First-principles data

Ca₃Na₂O₁₀Si₃ (space group C2/c) | r2SCAN | volume 13 Å³/atom [measured: volume = 13.76 Å³/atom (diffraction)]
Mg₆O₈Ti (space group Fm-3m), magnesium on the titanium site | HSE06 (remark: further charges may be stable) | transition level above valence band (-1/-2) 1.56 eV | transition level below conduction band (-1/-2) 3.91 eV
AgLaO₂ (space group R-3m), conduction electrons | r2SCAN with spin–orbit coupling | highest power factor over relaxation time (300 K) 12 ×10¹⁰ W/(m K² s) | highest power factor over relaxation time (600 K) 34 ×10¹⁰ W/(m K² s) | highest power factor over relaxation time (900 K) 52 ×10¹⁰ W/(m K² s)
CaLaInSn (space group Pmmm) | r2SCAN | absorption of a small sphere in water (400 to 700 nm) 20 μm²/μm³ | absorption of a small sphere in water (700 to 1350 nm) 6.7 μm²/μm³
La substituting for Ti at the interface between C49-TiSi₂(010) and Si₀.₅Ge₀.₅(001), 1.62×10¹⁴ cm⁻² | r2SCAN (remark: a lone dopant may differ; an idealized interface; this method failed its lab check) | energy relative to the main interface site (in place of Ti, in the second atomic layer of C49-TiSi2) 0.00 eV | energy relative to the main interface site (in place of Ti, in the interior of C49-TiSi2) 3.54 eV
O₆SbScSr₂ (space group C2/m), neutral lithium interstitial defect, 30-atom simulation cell | LDA | calculated widest gap near the Fermi level 3.518 eV | calculated gap between filled and empty levels 0.000 eV
NaDyNiWO6 (space group P21) | r2SCAN+U | highest phonon frequency 888 cm-1 | highest longitudinal phonon frequency at gamma 888 cm-1 | mean phonon frequency 347 cm-1 | Debye temperature of the mean phonon frequency 665 K | widest phonon gap 14 cm-1 | zero point energy 64.5 meV/atom
hexagonal lanthanum sesquioxide (space group P-3m1), defect pair of a hafnium-for-lanthanum substitution and a nitrogen-for-oxygen substitution | r2SCAN (remark: Hf_La–N_O(+5) may not be converged; N_O(+4) may not be converged) | binding energy (positive if they attract) (Hf_La(+1) + N_O(+4) → Hf_La–N_O(+5)) 0.47 eV
MgNbRu₂ (space group P4/mmm) | r2SCAN | mean interband ε2 from 800 to 2500 nm 17
Al₂Fe₃Si₃ (space group P-1), platinum interstitial defect | r2SCAN, against HSE06's band edges | defect's donor level, below the conduction-band bottom 0.68 eV | defect's deepest level, from the nearer band edge 0.32 eV
BPd₆Sc₂ (space group P4/mmm) | r2SCAN | reflectance (450 nm) 57 % | reflectance (550 nm) 61 % | reflectance (633 nm) 58 % | reflectance (650 nm) 57 %
BiCl₃Lu₂O₃ (space group P2₁/m), start: r²SCAN | G₀W₀@r2SCAN | least direct gap by G0W0 from r2SCAN 6.44 eV | excess of the least direct gap over the band gap by G0W0 from r2SCAN 0.25 eV
BiInS2 (space group P21/m) | r2SCAN+rVV10 | quadrupole coupling size (In) 310 MHz | highest NQR line (In) 51.0 MHz
CoGeS (space group P2₁/c) | HSE06 with spin–orbit coupling | undoped conductivity over relaxation time (300 K) 0.0025 ×10¹⁸ per Ω m s | undoped conductivity over relaxation time (600 K) 0.33 ×10¹⁸ per Ω m s | undoped conductivity over relaxation time (900 K) 2.1 ×10¹⁸ per Ω m s
Li4V5O10 (space group P1) | r2SCAN+U | formation energy -2.5 eV/atom
NbNiRhTa (space group P4mm) | r2SCAN | elastic constant (C11) 280 GPa | elastic constant (C12) 214 GPa | elastic constant (C13) 173 GPa | elastic constant (C33) 317 GPa | elastic constant (C44) 100 GPa | elastic constant (C66) 114 GPa